Simulation summary

## TaTi7N4 (space group No. 156)
GGA-PBEsol results
volume: 12.2 Å³/atom

## zincblende cadmium selenide (space group No. 216)
Stillinger-Weber (force field) results
volume: 27.7 Å³/atom
expt.: CdSe (P63mc): volume 28.05 Å³/atom (diffraction)

## C12H12Dy2N2O16 (space group No. 2)
r²SCAN+rVV10 results
volume: 9.7 Å³/atom
expt.: volume 10.18 Å³/atom (298 K, diffraction)

## MgCu2Zn4 (space group No. 139)
PET-OMat-S (machine-learned potential) results
volume: 14.8 Å³/atom

## Fe3ScO6 (space group No. 15)
HSE results
volume: 11.3 Å³/atom

## Cr2Mn5N2 (space group No. 12)
r²SCAN results
volume: 12.3 Å³/atom

## In4Te2SeS (space group No. 160)
rev-vdW-DF2 results
volume: 32.6 Å³/atom

## W5B21 (space group No. 176)
HSEsol results
volume: 8.3 Å³/atom

## NiPt3 (space group No. 166)
r²SCAN results
volume: 14.4 Å³/atom

## HfV47N24 (space group Cm)
r²SCAN results
volume: 10.4 Å³/atom

## Ta2WMoN4 (space group No. 156), external pressure of 8 GPa
LDA results
volume: 9.9 Å³/atom

## Nb2Ru4TiAl (space group No. 123), superlattice with a 1 + 1 repeat
r²SCAN results
volume: 14.8 Å³/atom

## LiLaEuSe3 (space group C2/m)
r²SCAN+rVV10 results
volume: 26.5 Å³/atom

## La4Al4SeS (space group No. 12)
r²SCAN+rVV10 results
volume: 26.1 Å³/atom

## ZrMoN (space group No. 129), external pressure of 12 GPa
r²SCAN results
volume: 12.9 Å³/atom

## V9W2 (space group No. 12)
PET-OMat-S (machine-learned potential) results
volume: 13.9 Å³/atom

## BaY2Te4 (space group No. 12)
r²SCAN+rVV10 results
volume: 38.8 Å³/atom
expt.: BaY2Te4 (Pnma): volume 34.95 Å³/atom (diffraction)

## SrMgAg2Zn2 (space group No. 164)
r²SCAN results
volume: 21.7 Å³/atom

## NiCuAl2 (space group No. 225)
r²SCAN results
volume: 12.3 Å³/atom

## Zr2Pd9Cu (space group No. 123)
r²SCAN results
volume: 15.4 Å³/atom

## potassium red bronze (KMo3O9)
BEEF-vdW results
volume: 14.8 Å³/atom
expt.: volume 13.59 Å³/atom (diffraction)

## MgFe6Ge6 (space group No. 71)
r²SCAN results
volume: 13.9 Å³/atom
expt.: MgFe6Ge6 (P6/mmm): volume 13.76 Å³/atom (diffraction)

## Al(SeH)Se (space group No. 6)
r²SCAN+rVV10 results
volume: 21.9 Å³/atom

## NiRu3Ir12 (space group No. 123)
r²SCAN results
volume: 13.9 Å³/atom